Calculated properties

Ti2NbN (space group R-3m) by r2SCAN => quadrupole asymmetry parameter for nitrogen 0.00, unsigned quadrupole coupling constant (QCC) of N 0.077 MHz, highest pure quadrupole resonance frequency of nitrogen 0.057 MHz
Au2GeBi (space group R3m) by r2SCAN => energy width ΔE of the hyperbolic window 0.00 eV, mean ε2 over 800–2500 nm (interband only, no Drude term) 58
Be2BiRbCl8 (space group R-3) by r²SCAN+rVV10 shifted to the HSE06 gap => ordinary refractive index at 589 nm 1.92, RI at 589 nm (along c) 1.94
Zn3Ni2Hf2 (space group C2/m) by r2SCAN => E_f -0.40 eV per atom
Be3Ir on amorphous Al2O3 by r2SCAN (remark: a learned potential made the glass; this method failed a lab check: effective work function on HfO₂) => effective work function 3.69 eV
MgO (space group Fm-3m), Ti on Mg's site next to a vacancy of O by r2SCAN (remark: Ti_Mg–v_O(+4) may not be converged) => lowest energy found relative to the nearest-neighbour configuration for defects 3.64 Å apart in charge state +4 -0.58 eV, lowest energy found relative to the nearest-neighbour configuration for defects 4.7 Å apart in charge state +4 -0.71 eV
V2CrRbO7 (space group P2/c) by r²SCAN+U => effective mass of electrons along the crystallographic b axis 4.4 mₑ, electron m* (∥ c) 5.6 mₑ
Pb2In(PO4)(P2O7) (space group P21/c) by r2SCAN => average Bader volume of Pb 21.9 Å^3, average Bader volume of In 11.3 Å^3, average Bader volume of P 2.8 Å^3, average Bader volume of O 15.3 Å^3
weberite-type U2Ba2O7 by r²SCAN+U and HSE06 => high-frequency dielectric constant 3.95, ionic permittivity 15.1, refractive index (RI) 1.99, double refraction 0.008, sub-bandgap reflectance 0.109, optical polarizability 22.6 Å³ per formula unit
BiIn3Au4Ba2 (space group P-4m2) by r2SCAN => E_f -0.62 eV per atom
V2InO6 (space group P-1) by r²SCAN+U => E_f -2.26 eV per atom
ZrCe3K4S8 (space group R-3m) by r²SCAN+rVV10 => net magnetization 0.11 T, spin polarisation at the Fermi level 95 %
C9H18N4O6 (space group P1) by r²SCAN+rVV10 => me* (DOS) 11 mₑ, effective DOS Nc (T = 300 K) 9.2e+20 cm^-3, CB1–CB2 separation 0.29 eV, effective mass of holes 8.1 mₑ, density of states effective mass of holes 9.3 mₑ, VB effective density of states at 300 K 7.1e+20 cm^-3
distorted antiperovskite Ca3AsN, native calcium interstitial, growth conditions most conducive to defect formation by r²SCAN with HSE06 band edges (remark: further charges may be stable) => formation energy (EF = Eg/2) 2.33 eV
stannite ZnCu2SiTe4 (101), top layer half a layer of Zn, then Te, from the bulk band edges by r²SCAN+rVV10 => surface ionisation energy 4.80 eV
monoclinic ZrO2 (space group P2_1/c), complex formed by fluorine substituting for oxygen and calcium substituting for zirconium by PBE0 => binding energy (positive if bound) for (Ca_Zr-F_O)⁻¹ from Ca_Zr⁻² + F_O⁺¹ 0.88 eV
Rh2HgSe4 (space group Fd-3m) by r2SCAN => distance to the convex hull 2 meV/atom, cohesive energy of the solid 3.53 eV per atom, theoretical density 7.80 g/cm^3, ΔEf with SOC -0.471 eV per atom
ilmenite SnZnO3, +3.6% axial strain in the [0001] direction by r²SCAN+rVV10 => calculated minimum direct band gap 2.215 eV; vs measured: unstrained SnZnO3 (R-3): optical gap = 3.7 eV (at an unstated temperature, by optical absorption)
CAs2O5 (space group P1) by r²SCAN+rVV10 => average C Bader charge 2.35 e, average As Bader charge 1.86 e, average O Bader charge -1.21 e
Sc2CF2 (space group P-3m1) by r²SCAN+rVV10 shifted to the HSE06 gap => ordinary refractive index at 589 nm 3.22, RI at 589 nm (along c) 2.49
ThNaRbBr6 (space group P-31c) by HSE06 => calculated direct band gap 5.74 eV, calculated band gap including spin-orbit coupling 5.56 eV, calculated direct band gap with SOC 5.59 eV
BaP3NO11 (space group P21/c) by r2SCAN => average Bader volume of Ba 25.5 Å^3, average Bader volume of P 3.0 Å^3, average Bader volume of N 5.9 Å^3, average Bader volume of O 17.1 Å^3
SbPS (space group P1) by r²SCAN+rVV10 => C44 14.6 GPa, C55 25.9 GPa, C66 10.1 GPa, C14 -6.6 GPa, C15 1.9 GPa, C16 -0.2 GPa
Y2InN (space group P63/mmc) by r2SCAN => calculated E_gap 0.00 eV